The ionization energy is 14.53 eV for nitrogen (N) and 13.62 eV for oxygen (O).